Simulation summary

AsAt3 (R-3), at 1.5 GPa by r2SCAN+rVV10 → cell volume per atom 36.9 Å³/atom
GdY15O24 (C2), (001) surface, ending in YO2 over O, 2 Y, O, YO2, YO3 and 2 Y and, on the other side, ending in YO3 over GdY by r²SCAN → averaged surface energy E_surf 1.33 J/m2, occupied surface-state level above the bulk VBM 0.29 eV, unoccupied surface-state position below the conduction band edge 0.76 eV, isotropic part of the mean tensile surface stress 0.3 N/m
intermetallic MgPdGa6 (C2/m) by r²SCAN → N(E_F) 0.30 per eV per atom
C5H11NO (Fdd2) by r2SCAN with spin–orbit coupling → spin splitting of the valence band 0.00 meV, SOC-induced conduction-band spin splitting 0.00 meV
beta-lithium orthotantalate, lithium monovacancy (V_Li), site 8f at 0.19 0.12 0.89 by r2SCAN with HSE06 band edges → free-to-bound emission linewidth at room temperature (electron capture in charge state 0) 0.81 eV
cesium uranium osmium oxide CsUOsO6 (Imma) by r²SCAN → distance to the convex hull 0.0 meV atom⁻¹, E_coh per atom 5.80 eV atom⁻¹, density 7.19 g/cc, spin-orbit-corrected formation energy per atom -2.352 eV atom⁻¹
intermetallic Ba3Ag2In (Cmmm) by r²SCAN → cell volume per atom 35.7 Å³/atom
barium calcium magnesium telluride BaCaMgTe3 (Cmcm) by r2SCAN+rVV10 → Ca quadrupolar coupling magnitude 0.155 MHz, frequency of the uppermost Ca NQR line 0.031 MHz, principal EFG component V_zz at the Mg site -0.65 ×10²¹ V/m², EFG asymmetry (Mg) 0.68, Mg quadrupolar coupling magnitude 3.14 MHz, frequency of the uppermost Mg NQR line 0.876 MHz
CaScPt2Ga2 (P-3m1) by HISS → near-Fermi-level density of states (DOS, window half-width ≈ 0.4 eV) 0.431 states/eV per atom
Mg2Pt3Zn (Cmmm) by r²SCAN → absorption cross section per unit volume of a small sphere in water from 400 to 700 nm 19 μm²/μm³, absorption cross section per unit volume of a small sphere in water from 700 to 1350 nm 5.3 μm²/μm³
lithium silver scandium bromide Li2AgScBr6 (R3) by r2SCAN+rVV10 → distance to the convex hull 19 meV atom⁻¹, E_coh per atom 3.50 eV atom⁻¹, density 4.32 g/cc
molybdenum nickel arsenide MoNiAs2 (P63/mmc) by r²SCAN → ρλ product along the least favorable axis 20.6 ×10⁻¹⁶ Ω m²
(1 1 0)-oriented intermetallic SrAuAl4 surface (Cmcm) by r²SCAN → electron work function 3.43 eV
TlPuTiCl6 (C2/c) by r2SCAN+U+rVV10 → cell volume per atom 30.3 Å³/atom
Sc6Ga2CO (P4/mmm) by r²SCAN → Im ε_inter at ħω = 3 eV 13, Im ε_inter at ħω = 5 eV 9.3
intermetallic CoRu3Al4 (I4/mmm) by r²SCAN → average Bader volume per Co atom 16.0 Å3, average Bader volume per Ru atom 22.3 Å3, average Bader volume per Al atom 5.0 Å3
hafnium niobium nitride HfNbN (P4/nmm) by mBEEF → heat of formation -1.18 eV atom⁻¹
magnesium mercury oxide MgHgO2 (R-3m) by r²SCAN → net magnetization 0.00 μB per atom
scandium niobium ruthenium boride Sc3Nb3Ru10B4 (Amm2) by r²SCAN → mean net atomic charge of Sc from Bader analysis 1.61 e, mean net atomic charge of Nb from Bader analysis 1.24 e, mean net atomic charge of Ru from Bader analysis -0.73 e, mean net atomic charge of B from Bader analysis -0.31 e
cesium silver calcium fluoride CsAg3Ca4F12 (Im-3) by r2SCAN shifted to the HSE06 gap → optical absorption edge at 10 μm⁻¹ (direct transitions only) 7.68 eV, direct contribution to the absorption coefficient at 589 nm 0.00 per μm, ideal PCE at 0.5 μm absorber thickness (direct transitions only) 0.0 %
NbSe2H (R3m) by r2SCAN+D3(BJ) → calculated bandgap 1.53 eV
KAlSiS4 (I-4), at 300 K by r2SCAN+rVV10 → phonon frequency below which 50% of the heat is carried for a grain size of 100 nm 81 cm-1, phonon frequency below which 90% of the heat is carried for a grain size of 100 nm 337 cm-1
Ca3SnCl8 (R-3m) by r2SCAN+rVV10 → distance to the convex hull 41 meV atom⁻¹, E_coh per atom 4.09 eV atom⁻¹, density 2.61 g/cc, spin-orbit-corrected formation energy per atom -2.366 eV atom⁻¹
(1 0 0)-oriented intermetallic TiTa surface (P4/nmm), 8.2 Å film by r²SCAN → near-Fermi-level density of states (DOS, window half-width ≈ 0.2 eV) 1.300 states/eV per atom
intermetallic Y2CuAgGa2 (P3m1) by r²SCAN → G-modulus 48.1 GPa, Young's modulus E 121 GPa, transverse contraction ratio 0.26, density 6.71 g/cc, bulk modulus under hydrostatic loading 81.4 GPa, universal anisotropy index A^U 0.27
intermetallic La4Ga2Sn5 (P2/m) by r²SCAN → elastic stiffness constant C46 1.3 GPa
CsSrNpBr6 (P-31c) by r2SCAN+U → mean net atomic charge of Cs from Bader analysis 0.89 e, mean net atomic charge of Sr from Bader analysis 1.60 e, mean net atomic charge of Np from Bader analysis 2.01 e, mean net atomic charge of Br from Bader analysis -0.75 e
zinc silicate (R-3) by HSE → cell volume per atom 12.5 Å³/atom [lab value: volume 12.42 Å³/atom (diffraction)]
zirconium pyrophosphate (Pnnm) by r²SCAN → mean net atomic charge of Zr from Bader analysis 2.86 e, mean net atomic charge of P from Bader analysis 3.94 e, mean net atomic charge of O from Bader analysis -1.53 e
Sc8Cu2Au (C2/m) by r²SCAN → cell volume per atom 21.1 Å³/atom
sodium indium sulfide NaInS2 (R-3m) by GGA-PBEsol → cell volume per atom 20.7 Å³/atom [lab value: volume 20.76 Å³/atom (diffraction)]
Ce2Sm2C2I2Br3 (C2/m) by r2SCAN+rVV10 → local magnetic moment on Ce excluding the Sm 4f moments 0.99 μ_B